First-principles data

compound  symmetry  case  theory  remark  result  experimental value
Sr2CuO2(CO3)  I-42m  -  r2SCAN+U  -  average Bader volume per Sr atom 16.7 Å³; average Bader volume per Cu atom 10.2 Å³; average Bader volume per C atom 2.8 Å³; average Bader volume per O atom 13.7 Å³  -
La3Pd2CuAl3  P-62m  -  r2SCAN  -  R at λ = 450 nm 52 %; R at λ = 550 nm 58 %; R at λ = 633 nm 59 %; R at λ = 650 nm 59 %  -
InSnF4  P-1  -  r2SCAN  -  calculated Eg^dir 2.65 eV; calculated E_gap with SO coupling 2.30 eV  -
ScCoSi2  Immm  -  r2SCAN  -  DOS at EF 0.36 per eV per atom  -
SrAuAs  P63/mmc  -  r2SCAN  -  interband ε2 at 3 eV 12; interband ε2 at 5 eV 6.1  -
RuAl(110) bonded to Si-terminated A15-type Mo3Si(110)  -  -  r2SCAN+rVV10  -  work of interfacial separation per unit area 4.17 J/m^2; min(W_sep, 2γ_metal) 4.17 J/m^2; angle of contact 57 °; interfacial spacing d 1.83 Å  -
AgGaO2  Pna21  neutral Ag vacancy, Ag-rich  r2SCAN  -  defect formation energy without geometry optimisation 1.52 eV; change in total magnetization 1 μB  -
BaBO3  Pnma  -  r2SCAN, quasi-harmonic to first order  -  mean linear thermal expansion coefficient at 300 K from r2SCAN 10.8 ×10⁻⁶ K⁻¹; linear thermal expansivity α averaged from 300 K to 1000 K using the r2SCAN meta-GGA 11.6 ×10⁻⁶ K⁻¹; r2SCAN Grüneisen parameter γ at 300 K 0.87; (∂P/∂T)_V at 300 K (r2SCAN) 1.66 MPa/K  -
MnAl2TeO8  Cmmm  -  r2SCAN+U  -  rigidity modulus 138 GPa; elastic modulus (E) 342 GPa; Poisson's ratio 0.24; crystallographic density Dx 5.25 g/cc; hydrostatic bulk modulus 212 GPa; universal anisotropy index A^U 1.3  -
delafossite-type copper tantalum nitride  -  -  B3LYP  -  E_form -0.68 eV per atom  -
Sr2Co(SeO3)3  P-1  -  r2SCAN+U shifted to the HSE06 gap  -  n∞ 1.82; clamped-ion dielectric permittivity ε(∞) 3.32; real refractive index (589 nm) 1.85; long-wavelength Δn 0.047; optical anisotropy Δn (589 nm) 0.050; Abbe value 39  -
Y3In3PaSe8  R-3m  -  r2SCAN+rVV10  -  occupied Pa 5f band center relative to the valence band maximum -1.01 eV; selenium 4p occupation number per atom 4.6; occupied Se 4p band center relative to the valence band maximum -3.27 eV  -
Cr3CoRh4  I4/mmm  -  r2SCAN  -  minimum Co–Rh interatomic distance 2.60 Å; minimum Cr–Rh interatomic distance 2.60 Å  -
In3Se  I4/mmm  -  PBEsol  -  V/N 25.3 Å³ per atom  -
C16H18N2  P-1  -  r2SCAN+rVV10  -  V/N 8.4 Å³ per atom  volume 9.22 Å³/atom (300 K, diffraction)
Ni4In3Sn3  P2/m  periodic 1/1 multilayer  PBEsol  -  elastic Debye temperature θD 271.0 K  -
Ru2CoAl4  R-3m  under uniaxial strain of -1% in the [11-20] direction  PBEsol  -  frequency of the lowest Γ-point optical mode (negative values denote imaginary frequencies) 105.9 1/cm  -
BaLa2MgO5  Immm  -  HSE06  -  calculated Eg 4.02 eV  -
Cs2PdAu2  Cmce  (001) surface  r2SCAN+rVV10  -  E_vac − EF 2.65 eV  -
SrSn3Se4  Cmmm  -  HSE06  -  calculated Eg^dir 0.06 eV; calculated E_gap with SO coupling 0.00 eV  -
MgTa2Co2  P4/mbm  -  r2SCAN  -  real part of the dielectric function at 633 nm 6.6; imaginary part of the dielectric constant at a wavelength of 633 nm 25  -
C14H14ClNO6  P-1  -  r2SCAN+SOC  -  magnitude of the valence-band spin splitting 0.00 meV; valence-band spin-splitting strength αv 0.00 eV Å; conduction-electron spin splitting 0.00 meV; conduction-band spin-splitting coefficient α 0.00 eV Å  -
SrRu3O9  P21/m  600 K  r2SCAN  -  κ_lat 3.5 W/(m K); κ_lat without phonon-isotope scattering 3.5 W/(m K); lattice thermal conductivity of a polycrystal with 100 nm grains 2.9 W/(m K); phononic thermal diffusivity 1.1 mm²/s; isochoric heat capacity per unit volume 3.15 MJ/(m³ K); heat-capacity-weighted anharmonic phonon linewidth as a percentage of frequency 4.9  -
ScAlCO  R-3m  -  r2SCAN  -  crystallographic density Dx 3.58 g/cc; energy relative to competing phases 15 meV per atom; cohesive energy 6.43 eV per atom  -
ScNi6Ge4  P-6m2  -  r2SCAN  -  real part of the dielectric function at 633 nm 1.2; imaginary part of the dielectric constant at a wavelength of 633 nm 22  -
ZrCoNi4  F-43m  -  r2SCAN  -  μ0M 0.41 T; spin polarization at the Fermi level -55 %  -
C2H4K2N8O2  P21/c  -  r2SCAN+rVV10  without LO-TO splitting  highest optical phonon frequency at Γ 3350 1/cm  -
Cu6CrO8  Fm-3m  -  Boltzmann equation in r2SCAN+U  -  relative contribution of phonon coherences to the lattice thermal conductivity at 300 K (BTE, r2SCAN+U) 2.60 %; average frequency-normalised phonon broadening at 300 K from r2SCAN+U Boltzmann transport calculations 1.36 %  -
GaAlVF6  P312  -  HSE06  -  calculated Eg^dir 3.69 eV  -
PtMoS4  C2/m  -  rev-vdW-DF2  -  density of electronic states g(E) within roughly 0.2 eV on either side of the Fermi level 0.530 states/eV per atom; shear modulus (VRH average) 32.30 GPa; Young's modulus (Voigt–Reuss–Hill average) 80.77 GPa; Hill-averaged Poisson ratio 0.250  -
KTlBeCl4  P21/m  -  HSE06  -  calculated Eg 5.80 eV  -
NiAuBi3  C2/m  -  r2SCAN  -  interband ε2 at 3 eV 18; interband ε2 at 5 eV 6.6  -